Within PBEsol, YVB4 (P6/mmm) (remark: without LO-TO splitting) is found to have a highest-frequency Γ mode without LO–TO splitting of 800 cm⁻¹. Within PBEsol, PdSnBi2 (Cmmm) (on the lattice of PdSnSb2) (remark: without LO-TO splitting) is found to have a highest-frequency Γ mode without LO–TO splitting of 196 cm⁻¹. MgCd2Se3 (Cmc21) (+2% biaxial strain in the (001) plane) was studied in HSE06 (remark: without LO-TO splitting), where its highest-frequency Γ mode without LO–TO splitting equals 266 cm⁻¹. Within rVV10, Pb3SnF4Br4 (Cm) (remark: without LO-TO splitting) is found to have a highest-frequency Γ mode without LO–TO splitting of 330 cm⁻¹. Within PBEsol, InNi2Ta (Fm-3m) (remark: without LO-TO splitting) is found to have a highest-frequency Γ mode without LO–TO splitting of 198 cm⁻¹. GaHg2CuSe4 (I-4) was studied in SevenNet-0 (machine-learned potential) (remark: without LO-TO splitting), where its highest-frequency Γ mode without LO–TO splitting equals 216 cm⁻¹. wurtz-stannite CdCu2SiSe4 (uniaxial strain ε = -1% along [100]) was studied in PBEsol (remark: without LO-TO splitting), where its highest-frequency Γ mode without LO–TO splitting equals 407 cm⁻¹. TaMgBaN3 (Cmcm) was studied in r2SCAN (remark: without LO-TO splitting), where its highest-frequency Γ mode without LO–TO splitting equals 817 cm⁻¹. Within PET-OMat-S (machine-learned potential), CoHfF6 (R-3) (remark: without LO-TO splitting) is found to have a highest-frequency Γ mode without LO–TO splitting of 653 cm⁻¹. Within MACE-MPA-0 (machine-learned potential), V2CrFe (Fm-3m) (remark: without LO-TO splitting) is found to have a highest-frequency Γ mode without LO–TO splitting of 280 cm⁻¹. Ag3Zr2Ge (Pmm2) (lattice parameters set to Zr2Zn3Ge values) was studied in r2SCAN (remark: without LO-TO splitting), where its highest-frequency Γ mode without LO–TO splitting equals 313 cm⁻¹. Within r²SCAN+U, NbMn2Sr3O9 (P-3m1) (remark: has imaginary modes; without LO-TO splitting) is found to have a highest-frequency Γ mode without LO–TO splitting of 846 cm⁻¹. Within CHGNet 0.3.0 (machine-learned potential), Np (P4/nmm) (+1% (001) biaxial strain) (remark: doubtful: it relaxed to a cell whose proportions differ from the given one's by over 8%; without LO-TO splitting) is found to have a highest-frequency Γ mode without LO–TO splitting of 131 cm⁻¹. 1T-MoTe2 (P-3m1) was studied in BEEF-vdW (remark: without LO-TO splitting), where its highest-frequency Γ mode without LO–TO splitting equals 239 cm⁻¹. Experimentally, MoTe2 (P63/mmc) has a highest zone-centre phonon of 290 cm⁻¹ (micro-Raman). Na2B4O7 (I41cd) was studied in r2SCAN (remark: without LO-TO splitting), where its highest-frequency Γ mode without LO–TO splitting equals 1476 cm⁻¹. Within PET-OMat-S (machine-learned potential), Cu5Cr (Cmmm) (remark: without LO-TO splitting) is found to have a highest-frequency Γ mode without LO–TO splitting of 255 cm⁻¹.